compound, symmetry, functional, remark, result, lab value
a-SiO2 on AlGaN (25% Al) (0001), -, r²SCAN with dielectric-dependent hybrid r²SCAN band edges, a learned potential made the glass; this method missed its lab check, hole barrier 1.92 eV; photoemission threshold 7.74 eV, -
hexagonal Laves phase FeBe2, -, DFT-r2SCAN, -, magnetic moment 0.71 μB/atom, saturation moment per atom 0.65 μB (magnetization)
GaV4Te8, F-43m, DFT-HSE06, -, calculated gap of one spin 0.73 eV, -
Co2ZrGe, Fm-3m, DFT-r2SCAN, -, largest atomic moment 1.21 μB; magnetisation 0.42 T; size of the spin polarisation at Fermi level 100 %; lead of parallel spins over the best other order 140 meV per magnetic atom, -